{"formula": "orthorhombic In3Mg5", "sg": "No. 69", "xc": "r²SCAN", "spectral extent of optical hyperbolicity [eV]": 0.00, "mean imaginary dielectric constant ε₂ due to interband transitions at wavelengths of 800 to 2500 nm": 52}
{"formula": "CdAlSbS", "sg": "R3m", "case": "Si on Al's site", "xc": "a hydrogen-like model (on r²SCAN+rVV10's band mass)", "remark": "a hydrogen-like estimate", "HSE06 donor charge transition level below the conduction band minimum [eV]": 0.02, "deepest defect energy level above the VBM or below the CBM, whichever is closer (DFT-HSE06) [eV]": 0.02}
{"formula": "tetragonal Zn4Au2Pt3Rh3", "sg": "No. 139", "case": "ε_[001] = -2.4%, uniaxial", "xc": "SevenNet-0 (machine-learned potential)", "lowest zone-center optical phonon frequency (negative if imaginary) [1/cm]": 56.31}
{"formula": "monoclinic C14H16MnN2O6", "sg": "No. 14", "xc": "r²SCAN+rVV10", "1L electron affinity [eV]": 1.86, "M_tot (monolayer) [μB per formula unit]": 5, "monolayer thickness t (top to bottom atomic plane) [angstrom]": 6.62, "bulk layer spacing d [angstrom]": 5.55, "d_min (interlayer, atom to atom) [angstrom]": 1.70}
{"formula": "hexagonal Au3Zr5", "sg": "No. 193", "xc": "r²SCAN", "theoretical electronic band gap [eV]": 0.00}
{"formula": "cubic MgNi3C", "sg": "No. 221", "xc": "SevenNet-0 (machine-learned potential)", "V/N [Å^3/atom]": 11.1}
{"formula": "Er2Os3Ga10", "sg": "P4/mbm", "xc": "r²SCAN", "ω_p [eV]": 1.35, "rms electron group velocity at E_F [×10⁵ m/s]": 2.45, "ρλ [×10⁻¹⁶ Ω m²]": 73.6}
{"formula": "monoclinic diindium selenide", "sg": "No. 12", "xc": "r²SCAN+rVV10", "ΔE_f [eV per atom]": -0.38}
{"formula": "orthorhombic Ir3TiHf2", "sg": "No. 71", "xc": "r²SCAN", "shear modulus [GPa]": 89.7, "modulus of elasticity in tension [GPa]": 237, "ν": 0.32, "ρ [g/cm^3]": 16.1, "bulk modulus (K) [GPa]": 221, "A_U": 0.52}
{"formula": "orthorhombic V2CuSrO7", "sg": "No. 62", "experiment": "volume 13.35 Å³/atom (diffraction)", "xc": "r²SCAN+U", "V/N [Å^3/atom]": 13.3}
{"formula": "Ta2Ni on Ge(111)", "xc": "r²SCAN", "γ_int [J/m²]": 0.56}
{"formula": "orthorhombic Ni5Sc6Ge", "sg": "No. 65", "xc": "r²SCAN", "DOS(E_F) [per eV per atom]": 0.68}
{"formula": "ZrV5Au2", "sg": "P-4m2", "xc": "r²SCAN", "V/N [Å^3/atom]": 15.4}
{"formula": "ReGe2", "sg": "C2/m", "experiment": "ReGe2 (phase not stated): formation enthalpy -8.37 kJ/mol (vapor-tension measurements)", "xc": "r²SCAN", "ΔE_f [eV per atom]": 0.03}
{"formula": "hexagonal SnZnPr", "sg": "No. 194", "xc": "r²SCAN", "remark": "4f levels left out", "theoretical electronic band gap [eV]": 0.00}
{"formula": "monoclinic FeP3O11", "sg": "No. 15", "case": "T = 300 K", "xc": "r²SCAN+U", "Λ_median of heat-carrying phonons [nm]": 16, "v_median of heat-carrying phonons [km s⁻¹]": 2.6, "median τ of heat-carrying phonons [ps]": 7.9}